First-principles data

Compound  Symmetry  Case  Functional  Remark  Result  lab value
Mo2RhPt  Pmmm  -  r2SCAN meta-GGA  -  formation energy -0.25 eV per atom  -
KNiUTe3  Cmcm  -  r2SCAN+rVV10  -  sizes of spin moments (with spin-orbit coupling, Ni) 0.80 μB; sizes of spin moments (with spin-orbit coupling, U) 2.00 μB  -
Ag6Au7  R-3m  -  r2SCAN meta-GGA  -  density 13.92 g/cm³; energy above competing phases 86 meV/atom; cohesive energy 3.16 eV/atom; states at Fermi level 0.25 per eV per atom  -
Rb₂Zn₃O₄  C2/c, no. 15  -  r2SCAN shifted to the HSE06 gap  -  refractive index at 589 nm (at 34° from a) 1.88; refractive index at 589 nm (along b) 1.88; refractive index at 589 nm (at 45° from c) 1.89  -
Li₃Sr₂IrO₆  P1̄, no. 2  -  r2SCAN meta-GGA  -  Curie Weiss temperature 12 K  -
Cs₂RbSrF₅  Immm, no. 71  -  HSE06 hybrid DFT  -  calculated band gap 7.14 eV  -
MoSi2-type Hf2Cu  I4/mmm  -  rVV10  -  formation energy -0.17 eV per atom  -
BaFe₂OS₂  Pmmn, no. 59  calculated at 300 K  r2SCAN meta-GGA  -  frequency below which heat is carried in 100 nm grains (50%) 60 cm-1; frequency below which heat is carried in 100 nm grains (90%) 131 cm-1  -
Zn₃GaRhO₆  R3m, no. 160  hole carriers  r2SCAN+SOC  The undoped crystal's own electrons and holes change the coefficient by 10 μV/K or more up to 10¹⁸ per cm³ at 600 K and up to 10¹⁹ at 900 K, and the second set's often at heavier doping and lower temperature too. Those values, of which some even have their sign reversed, hang on the gap, and on giving electrons and holes the same relaxation time. r2SCAN usually makes a gap too narrow. HSE06 gives these bands a gap of 2.30 eV; The holes are so heavy that they may hop rather than move in bands, which the calculation assumes  highest power factor over relaxation time (300 K) 7.2 ×10¹⁰ W/(m K² s); highest power factor over relaxation time (600 K) 13 ×10¹⁰ W/(m K² s); highest power factor over relaxation time (900 K) 18 ×10¹⁰ W/(m K² s)  -
V₂W₃Cr  Cmmm, no. 65  -  r2SCAN meta-GGA  -  absorption of a small sphere in water (400 to 700 nm) 10 μm²/μm³; absorption of a small sphere in water (700 to 1350 nm) 4.4 μm²/μm³  -
Y2ScZn3  P4/mmm  -  BEEF-vdW  -  density of states within about 0.2 eV of the Fermi level 1.133 states/eV per atom  -
TlHgBrF₂  P2₁/m, no. 11  -  r2SCAN+rVV10 shifted to the HSE06 gap  -  refractive index at long wavelengths 2.07; electronic permittivity 4.28; refractive index at 589 nm 2.17; birefringence at long wavelengths 0.129; birefringence at 589 nm 0.167; Abbe number 11  -
V₆O₁₁F  C2, no. 5  -  r2SCAN+U  -  elastic constant (C46) 31.6 GPa  -
calcite-type ScBO₃  -  neutral O vacancy, O-rich limit  r2SCAN meta-GGA  -  formation energy 6.91 eV  -
Sr₈N₄F₃  C2/m, no. 12  -  r2SCAN meta-GGA  -  electrons outside the atoms per formula unit 0.43  -
glassy Al–Si–O (25 at.% Al, 12.5 at.% Si and 62.5 at.% O)  -  Cu incorporated on the Al site, site average  HSE06 hybrid DFT  this method missed its lab check; a learned potential made the glass; HSE06 spreads holes too much in silica  vertical level above valence band (charge 0 to -1) 2.95 eV; vertical level below conduction band (charge 0 to -1) 2.78 eV; vertical level above valence band (charge -2 to -1) 2.65 eV; vertical level below conduction band (charge -2 to -1) 3.09 eV  -
CoAl6Si2  P-62m  (10-11) surface, no spin  r2SCAN meta-GGA  -  work function 4.23 eV  -
Hf₂Rh₅GaB₂  P4/mbm, no. 127  -  r2SCAN meta-GGA  -  mean interband ε2 from 800 to 2500 nm 22  -
Rb₂VO₂F₃  Pnma, no. 62  -  HSE06 hybrid DFT  -  calculated band gap 4.81 eV  -
RbMgBi(100)  P4/nmm, no. 129  4.9 Å slab  WC  doubtful: it includes the strain energy of another functional's geometry  surface energy 0.34 J/m²  -
La2Pt3SnSi4  P-4m2  -  r2SCAN meta-GGA  -  volume 19.1 Å³ per atom  -
LiInO₂  C2/m, no. 12  -  HSE06 hybrid DFT  -  calculated least direct gap 3.71 eV; calculated band gap with spin-orbit coupling 3.45 eV  LiInO2 (I41/amd): optical gap 4.0 eV (from a Tauc plot, at an unstated temperature, by diffuse reflectance, on a powder)
ZnIn2SnAs4  I-42m  -  r2SCAN meta-GGA  -  calculated smallest direct gap 0.172 eV  -
SrSc₂F₈  C2/m, no. 12  -  r2SCAN meta-GGA  -  rms displacement at 298 K (F, a) 0.101 Å; rms displacement at 298 K (F, b) 0.092 Å; rms displacement at 298 K (F, c) 0.099 Å  -